Experimental results

formula & method & volume of the conventional unit cell [Å³] \\
\hline
TiOsP (ordered Fe2P type, P-62m, 9 atoms per cell) & experiment & 124 \\
SbIF10 (Ibca, 96 atoms per cell, 233 K, diffraction) & experiment & 1416 \\
Mg2Hg (Pnma, 12 atoms per cell, diffraction) & experiment & 252.6 \\
NiSb2O6 (P-31m, 9 atoms per cell, powder XRD) & experiment & 101.1 \\
BaLa2PtO5 (P4/mbm, 18 atoms per cell, diffraction) & experiment & 283.2 \\
ThNI (P4/nmm, 6 atoms per cell) & experiment & 155.9 \\
In2HgS4 (Fd-3m, Z = 8, diffraction) & experiment & 1264 \\
CaGa2O4 (P21/c, Z = 8, diffraction) & experiment & 744.4 \\
Fe17Pr2 (Th2Zn17 type, R-3m, hexagonal axes, Z = 3) & experiment & 795 \\
Ta2Se (P4/nmm, 6 atoms per cell) & experiment & 112 \\
WS2 (2H, P63/mmc, 6 atoms per cell, X-ray diffraction) & experiment & 106.1 \\
EuNiGe3 (I4mm, 10 atoms per cell, powder X-ray diffraction) & experiment & 186.2 \\
InI (Cmcm, Z = 4, diffraction) & experiment & 298.8 \\
NiAs (NiAs type, P63/mmc, Z = 2, 298 K) & experiment & 57.1 \\
SnBi4Te7 (P-3m1, Z = 1, powder X-ray diffraction) & experiment & 404.2 \\
Cu2SnS3 (Cc, Z = 4, 293 K, diffraction) & experiment & 481.4 \\
USn3 (AuCu3 type, Pm-3m, Z = 1) & experiment & 99.25 \\
TiAl(CrC)2 (P63/mmc, 12 atoms per cell, 295 K, powder X-ray diffraction) & experiment & 132.5 \\
Ca2GeO4 (Pnma, 28 atoms per cell, 295 K, diffraction) & experiment & 404.9 \\
KCeS2 (α-NaFeO2 type, R-3m, hexagonal axes, 12 atoms per cell, X-ray diffraction) & experiment & 336.7 \\
LaH2 (Fm-3m, Z = 4) & experiment & 181.6 \\
Ni2SbTe2 (P63/mmc, 10 atoms per cell, diffraction) & experiment & 207.5 \\
Sm (rhombohedral, R-3m, hexagonal axes, 9 atoms per cell) & experiment & 298.1 \\
CuH8C6N2Cl (C2/c, 144 atoms per cell, 200 K, diffraction) & experiment & 1508 \\
TmInAg2 (Fm-3m, 16 atoms per cell, diffraction) & experiment & 323.8 \\
Rh2P (C1, Fm-3m, 12 atoms per cell, powder, X-ray diffraction) & experiment & 166.2 \\
H5C5NO (P41212, 48 atoms per cell, 295 K, diffraction) & experiment & 418.9 \\
Bi4Ge3O12 (eulytite type, I-43d, Z = 4) & experiment & 1167 \\
La2NiO4 (I4/mmm, 14 atoms per cell, diffraction) & experiment & 190.5 \\
DyVO4 (zircon, I41/amd, Z = 4) & experiment & 322.1 \\
Cs7Au5O2 (Immm, Z = 2, diffraction) & experiment & 991.2 \\
VSe (B8_1, P63/mmc, 4 atoms per cell) & experiment & 69.47 \\